Formula & Symmetry & System & Functional & Result & measured \\
\hline
ordered In0.5Ga0.5N & P3m1 & under biaxial strain of -1% in the (0001) plane & HSE06@PBE & computed minimum direct band gap 1.374 eV & In0.5Ga0.5N (alloy, wurtzite, P63mc): band gap = 1.75 eV (film, 295 K, optical absorption) \\
Pb3BeO4 & P63 & - & HSE & total magnetic moment per atom 0.00 μB per atom & - \\
potassium magnesium carbonate (K2Mg(CO3)2) & R-3m & - & r2SCAN, of the electrons alone, at long wavelengths & refractive index (RI) 1.573; birefringence Δn 0.152 & - \\
cadmium chloride (CdCl2) & P-4m2 & 2D slab, 1 layer thick & PBE+D3(BJ) & cleaving energy 0.18 J/m^2 & - \\